Reported measurements

formula, source, unit cell volume [Å³]
"LaInPd2 (P63/mmc, Z = 2, powder X-ray diffraction)", measured, 175.2
"Cs3Ru2Cl9 (P63/mmc, Z = 2, single crystal, X-ray diffraction)", measured, 792.8
"H9PdC3SClO (P21/c, 64 atoms per cell, 100 K, diffraction)", measured, 687.9
"C6H4Cl5Mo2Se4 (R-3, hexagonal axes, Z = 9, 100 K, diffraction)", measured, 3503
"YN (Fm-3m, Z = 4, powder)", measured, 117.2
"Cu13Ge3MoS16 (P-43n, 66 atoms per cell, 293 K, diffraction)", measured, 1190
"BeK4P2 (R-3m, hexagonal axes, 21 atoms per cell)", measured, 679.6
"Cs2AgBiBr6 (cubic double perovskite, Fm-3m, Z = 4, single crystal, 298 K)", measured, 1424
"RbLiS (anti-PbFCl, P4/nmm, Z = 2)", measured, 141.9
"GaCuTe2 (I-42d, 16 atoms per cell, polycrystal, 99% dense, powder XRD)", measured, 432.2
"Ba3ZnTa2O9 (hexagonal ordered perovskite, P-3m1, 15 atoms per cell, ceramic, sintered 1350 C for 120 h)", measured, 205.6
"UAl3Ni2 (P6/mmm, 6 atoms per cell, diffraction)", measured, 121.3